Computed values

A15 Nb3Sb, under an applied pressure of 8 GPa by OFR2 → cell volume per atom 17.4 Å^3/atom [experimental value: Nb3Sb (Pm-3n) at ambient pressure: volume = 18.24 Å³/atom (diffraction)]
tetragonal LiNa2BN2 (I4/mmm) by rSCAN → cell volume per atom 13.3 Å^3/atom
triclinic Al2Ge4O10(O2) (P-1) by r²SCAN+rVV10 → cell volume per atom 12.6 Å^3/atom
orthorhombic Na2ZnSn3 (Pmc21) by r²SCAN → cell volume per atom 24.8 Å^3/atom